Calculated properties

formula & symmetry & system & theory & remark & result & experimental value \\
\hline
Pb₄O(BO₃)(PO₄) & P2₁/c, #14 & substitutional N on the O site, 4e site (0.21, 0.72, 0.16) & r2SCAN with HSE06 band edges & further charges may be stable & number of unpaired spins in charge state +3 2; number of unpaired spins in charge state +1 0.00; number of unpaired spins in charge state 0 1; number of unpaired spins in charge state -1 0.00 & - \\
titanium germanide (Ti₆Ge₅) & Ibam, #72 & (001) facet & r2SCAN+rVV10 & - & work function φ 3.61 eV & - \\
SrLaAgS3 & C2/m & - & DFT-HSE06 & - & calculated smallest direct band-gap energy E_g,dir 1.92 eV; calculated band gap with SOC 1.90 eV & - \\
rhombohedral perovskite KNbO₃ & - & - & r2SCANh & - & calculated smallest direct band-gap energy E_g,dir 4.52 eV; mass per unit volume 4.63 g/cc; energy relative to competing phases -94 meV/atom & KNbO3 (Amm2): density 4.64 g/cm³ (298 K) \\
Ca2Cu2Sn & C2/c & - & DFT-r2SCAN & - & interband contribution to ε_2 at 3 eV 7.1; interband contribution to ε_2 at 5 eV 6.0 & - \\
rubidium titanium bromide (Rb₂TiBr₅) & Pmmm, #47 & - & r2SCAN+U+rVV10 & - & ΔE_hull 34 meV/atom; mass per unit volume 3.61 g/cc & - \\
MnGa2TeS3 & P1 & - & DFT-r2SCAN & - & Ga–S nearest-neighbor distance 2.29 Å; Mn–S nearest-neighbor distance 2.42 Å; Ga–Te nearest-neighbor distance 2.59 Å & - \\
intermetallic Y₃Cu₂In & P4/mmm, #123 & - & DFT-r2SCAN & - & ħω_p (intraband, unscreened) 4.01 eV; lowest principal unscreened plasma frequency 3.74 eV; position of the lowest plasmon resonance 12.20 eV; solar absorptance α_s (opaque) 46 %; daylight transmittance of a 10 nm film 32 %; spectral extent of optical hyperbolicity 0.00 eV & - \\
CaHI & P4/nmm, #129 & p-type conduction & HSE06 with spin–orbit coupling & - & (S²σ/τ)_max at T = 300 K 5.0 ×10¹⁰ W/(m K² s); (S²σ/τ)_max at T = 600 K 15 ×10¹⁰ W/(m K² s); (S²σ/τ)_max at T = 900 K 32 ×10¹⁰ W/(m K² s) & - \\
europium protactinium oxide (EuPaO₄) & R3̄m, #166 & - & r2SCAN shifted to the HSE06 gap & - & long-wavelength limit of the optical refractive index n_∞ 2.06; high-frequency relative permittivity 4.24; refractive index n (λ = 589 nm) 2.09; birefringence in the long-wavelength limit 0.071; Δn at 589 nm 0.075; Abbe no. 42 & - \\
intermetallic CuZnBi & F4̄3m, #216 & - & DFT-PBEsol & - & volume per atom 19.7 A^3/atom & - \\
zinc-blende CdS & - & - & DFT-r2SCAN & - & calculated widest band gap in the vicinity of the Fermi level 1.532 eV; calculated HOMO-LUMO energy gap ΔE_HL 1.532 eV & band gap 2.42 eV (sphalerite, 298 K) \\
strontium indium fluoride (Sr₂InF₇) & Pnma, #62 & - & DFT-r2SCAN & - & volume per atom 14.0 A^3/atom & Sr2InF7 (P21/c): volume 13.81 Å³/atom (diffraction) \\
Zn₂Sn₂As₃P & C2, #5 & substitutional Al on the Zn site, at the allowed chemical potentials that minimize its formation energy & r2SCAN+rVV10 with HSE06 band edges & - & formation energy ΔE_f with the Fermi level at the center of the bandgap 0.30 eV & - \\
LaY4Rh5 & P4/mmm & - & DFT-r2SCAN & - & plasma frequency 4.02 eV; Fermi-surface rms average of v_F 5.10 ×10⁵ m/s; product of resistivity and mean free path 17.3 ×10⁻¹⁶ Ω m²; plasma frequency along the direction where it is lowest 3.96 eV; maximum Drude plasma frequency 4.16 eV; ρλ product along the best axis 16.6 ×10⁻¹⁶ Ω m² & - \\
intermetallic Ag₄Zn₈Al & Pmm2, #25 & - & DFT-r2SCAN & - & L* 85; a* (CIELAB colour) 1; CIE 1976 b* coordinate -2; C* value in CIELAB color space 3 & - \\
Sc2Te3 & Immm & - & r2SCAN+rVV10 & - & single-crystal elastic constant C44 19.9 GPa; single-crystal elastic constant C55 32.8 GPa; single-crystal elastic constant C66 24.9 GPa & - \\
MnPO₄ & C2/c, #15 & temp. 300 K & r2SCAN+U & - & κ_L 9.1 W/(m·K); isotopically pure lattice thermal conductivity 9.1 W/(m·K); lattice thermal conductivity of a polycrystal with 100 nm grains 6.1 W/(m·K); lattice component of thermal diffusivity 3.8 mm²/s; volumetric heat capacity at constant volume 2.43 MJ/(m³ K); heat-capacity-weighted anharmonic linewidth-to-frequency ratio in percent 1.6 & - \\
intermetallic YPtGa₅ & P4/mmm, #123 & - & DFT-r2SCAN & - & C_abs/V of a small sphere in water (400–700 nm) 13 μm²/μm³; C_abs/V of a small sphere in water (700–1350 nm) 5.3 μm²/μm³ & - \\
calcium aluminum selenide (CaAl₂Se₄) & Cccm, #66 & - & DD-RSH-CAM with spin-orbit coupling & - & calculated bandgap difference (lowest direct − fundamental, DD-RSH-CAM) 0.17 eV & - \\
intermetallic V₅Mn₄Pd & P4/mmm, #123 & - & DFT-r2SCAN & - & ρλ along the worst axis 13.5 ×10⁻¹⁶ Ω m²; spin polarisation of the current -59 % & - \\
Be2Si2As3P & C2 & - & DFT-r2SCAN & - & single-crystal elastic constant C46 0.4 GPa & - \\
UCm₆O₁₂ & R3̄, #148 & - & DFT-r2SCAN & - & M_tot 0.00 μB per formula unit & - \\
intermetallic MoFeCoNi & I4̄m2, #119 & - & DFT-r2SCAN & - & volume per atom 11.9 A^3/atom & - \\